Computed values

formula; symmetry; system; experiment; method; volume [A^3/atom]
Zr2O; P-3m1; -; -; HSE06 hybrid DFT; 15.9
SrGeP2; C2/c; -; -; r2SCAN meta-GGA; 24.3
BiAl2S4; P4/nnc; -; -; r2SCAN meta-GGA; 24.8
Dy2AlS; Cmcm; -; -; r2SCAN meta-GGA; 22.8
Sc2InN2; Pmmn; -; -; r2SCAN meta-GGA; 14.4
Mg2Cd2Se3Te; Cm; -; -; PET-OMAD-S (machine-learned potential); 22.7
Mg2PN3; Cmc21; +1.2% biaxial strain in the (100) plane; unstrained Mg2PN3 (Cmc21): volume = 10.87 Å³/atom (diffraction); DFT (PBEsol); 11.0
Ta2Se9; P-1; -; -; r2SCAN+rVV10; 25.8
BeSiSb2; Pmma; -; -; r2SCAN meta-GGA; 24.4
BiSc4N2S; P-6m2; -; -; r2SCAN meta-GGA; 16.0
Ba3OS2; P-3m1; under uniaxial strain of +2.4% in the [1-100] direction; -; LAK; 29.7
Zr4CdGa; I422; under uniaxial strain of -1% in the [110] direction; -; r2SCAN+SOC; 21.3
NbW; Cmme; -; -; r2SCAN meta-GGA; 16.8
Ti2VSi3; Amm2; -; -; AM05; 13.6
ScTi2Co; P2_1/m; -; -; DFT (PBEsol); 16.4
OsBeSi; I4mm; -; -; r2SCAN meta-GGA; 11.3
Mo3Si4O8S6; P-62m; -; -; r2SCAN+rVV10; 15.9
Sc2Pd3Cu2; C2/m; -; -; r2SCAN meta-GGA; 15.4
W3Si2; P4/mbm; -; -; HISS+SOC; 14.0
SnBr2; C2/m; at 6 GPa; -; r2SCAN+rVV10; 26.4
NiGe2; I4/mcm; -; -; DFT (PBEsol); 14.2
hexagonal lanthanum oxide; -; -; La2O3 (Ia-3): volume = 18.62 Å³/atom (diffraction); r2SCAN meta-GGA; 16.4
Sc3Co3RuPd2In3; Imm2; -; -; r2SCAN meta-GGA; 16.3
Th3Te; Pbcm; no spin; -; r2SCAN meta-GGA; 32.8